Task: estimate the PBEsol result for cubic titanium carbide.
Answer: room-temperature resistivity 12 uOhm cm
In experiments on TiC (Fm-3m), the resistivity is 50 μΩ cm (293 K, density 4.5 g/cm3).

Task: estimate the PBEsol result for TaVN2 (P-6m2).
Answer: room-temperature resistivity 24 uOhm cm

Task: estimate the PBEsol result for B2 ruthenium aluminide (No. 221) (-3% biaxial strain in the (001) plane, other dimensions held).
Answer: room-temperature resistivity 6 uOhm cm
Measurements on unstrained RuAl (Pm-3m) find a resistivity of 14.3 μΩ cm (polycrystal, 300 K, van der Pauw).

Task: estimate the r2SCAN result for TiNbAl2 (I4/mmm).
Answer: room-temperature resistivity 21 uOhm cm

Q: What does PBEsol give for Cu1 Ir1 Ta2 (No. 139)?
A: The room-temperature resistivity is 23 uOhm cm.

Q: What does PBEsol give for Rh1 Ru1 (No. 164)?
A: The room-temperature resistivity is 9 uOhm cm.

Q: What does PBEsol give for AlB2-type magnesium diboride (-0.5% uniaxial strain along [11-20])?
A: The room-temperature resistivity is 6 uOhm cm.
In the lab, unstrained MgB2 (P6/mmm) shows a resistivity of 14.4 μΩ cm (polycrystal, 300 K, fully dense, minor MgO, four-probe).

Task: estimate the PBEsol result for Ti2CS (P63/mmc).
Answer: room-temperature resistivity 15 uOhm cm
When it is measured, the resistivity is 52 μΩ cm (MAX phase, 300 K, residual resistivity ratio 2.3).